Calculated properties

Within r2SCAN+rVV10, a (100) slab of lanthanum selenide (LaSe₂) [P4/nmm, No. 129] (top layer LaSe₂, then LaSe₂) is found to have an E_surf of 0.98 J/m2.
Within r2SCAN and r2SCAN+rVV10, Ag₂AsPSe₄ [P1, No. 1] (remark: signs depend on the cell's orientation) is found to have an optical-phonon contribution to the Pockels tensor element r22 of -3.27 pm/V, an optical-phonon contribution to the Pockels tensor element r11 of -2.19 pm/V, an optical-phonon contribution to the Pockels tensor element r43 of -1.39 pm/V, an optical-phonon contribution to the Pockels tensor element r63 of -0.09 pm/V, an optical-phonon contribution to the Pockels tensor element r32 of -1.42 pm/V and an optical-phonon contribution to the Pockels tensor element r53 of -0.65 pm/V.
Within r2SCAN+rVV10, P4/mmm MnAl(001) on P4/nmm AcOBr(001) (remark: this method failed a lab check: work of separation) is found to have a W_sep of 0.44 J/m2.
Within HSE06 hybrid DFT, the vacancy–vacancy complex (V_Te–V_Te) in zinc-blende ZnTe (remark: v_Te–v_Te can rearrange into a lower defect; shallow levels aren't counted) is found to have a maximum stable charge of 4 e and a q_min (most negative stable charge) of 0 e.
BaLaAs₂S₆ [P2₁/c, No. 14] was studied in r2SCAN+rVV10, where its V_zz(Ba) equals 6.83 ×10²¹ V/m², its (V_xx − V_yy)/V_zz at the Ba site equals 0.46, its absolute value of eQV_zz/h at the barium nucleus equals 39.0 MHz, its highest nuclear quadrupole resonance frequency of barium equals 20.2 MHz, its V_zz(La) equals -8.85 ×10²¹ V/m² and its (V_xx − V_yy)/V_zz at the La site equals 0.73.
Within PET-OMAD-S (machine-learned potential), aluminum selenide (Al₂Se₃) [Imm2, No. 44] is found to have an incompressibility of 29 GPa.
KTa(AsO₄)₂ [C2/m, No. 12] was studied in r2SCAN shifted to the HSE06 gap, where its b-axis refractive index at 589 nm equals 1.75, its refractive index at 589 nm normal to the bc plane equals 1.76 and its n_c(589 nm) equals 1.79.
Holes in CuAlSnS4 [Imma] was studied in r2SCAN with spin–orbit coupling (remark: The undoped crystal's own electrons and holes change the coefficient by 10 μV/K or more up to 10¹⁸ per cm³ at 600 K and up to 10¹⁹ at 900 K, and the second set's often at heavier doping and lower temperature too. Those values, of which some even have their sign reversed, hang on the gap, and on giving electrons and holes the same relaxation time. r2SCAN usually makes a gap too narrow. HSE06 gives these bands a gap of 1.46 eV), where its S at carrier concentration 1e+18 cm⁻³ and T = 600 K equals 744 uV/K, its S at carrier concentration 1e+19 cm⁻³ and T = 600 K equals 565 uV/K, its S at carrier concentration 1e+20 cm⁻³ and T = 600 K equals 367 uV/K and its S at carrier concentration 1e+21 cm⁻³ and T = 600 K equals 171 uV/K.
C8H8N2Br2 [C2/m] was studied in r2SCAN+rVV10, where its E_hull equals 378 meV per atom, its cohesive energy equals 4.63 eV atom⁻¹ and its theoretical density equals 2.08 g/cm³.
Within r2SCAN meta-GGA, La3MgPt [C2/m] is found to have an unscreened Drude plasma frequency ħω_p of 2.44 eV, a lowest principal unscreened plasma frequency of 2.28 eV, a lowest plasmon excitation energy of 11.08 eV, a plasmonic figure of merit −ε′/ε″ at 633 nm of 0.61, a solar energy absorption of an opaque layer of 37 % and a fraction of daylight transmitted by a 10-nm-thick film of 30 %.
Within r2SCAN+U, FeSO₄·2H₂O [Pccn, No. 56] is found to have a volume of 9.3 Å³ per atom. Experiment gives FeSO4·2H2O (Pccn) a volume of 9.17 Å³/atom (293 K, diffraction).
intermetallic BaRh₂Ga₅ [Immm, No. 71] was studied in r2SCAN meta-GGA, where its Rh–Ga nearest-neighbor distance equals 2.35 Å and its Ba–Ga nearest-neighbor distance equals 3.50 Å.
silver rhodium oxide (Ag₂Rh₃O₈) [C2/m, No. 12] was studied in HSE06 hybrid DFT, where its magnitude of the largest Rh magnetic moment within atomic spheres equals 0.66 μ_B and its magnitude of the largest O magnetic moment within atomic spheres equals 0.36 μ_B.
Within GGA-PBEsol, MgHg3Ir2Cu6 [R3m] is found to have a polycrystalline longitudinal elastic wave velocity v_l of 4.011 km/s, a S-wave velocity of the polycrystalline material of 1.874 km/s and a Debye temperature from elastic constants of 256.2 K.
Within r2SCAN+rVV10, Fr2NaPmCl6 [Fm-3m] (remark: 4f levels left out) is found to have an E_hull of 0.0 meV per atom, a theoretical density of 4.33 g/cm³ and an E_form (SOC) of -2.492 eV atom⁻¹.
Within r2SCAN meta-GGA, intermetallic Ce₃RuSn₆ [Cmcm, No. 63] is found to have a net spin moment of 0.00 μB/atom.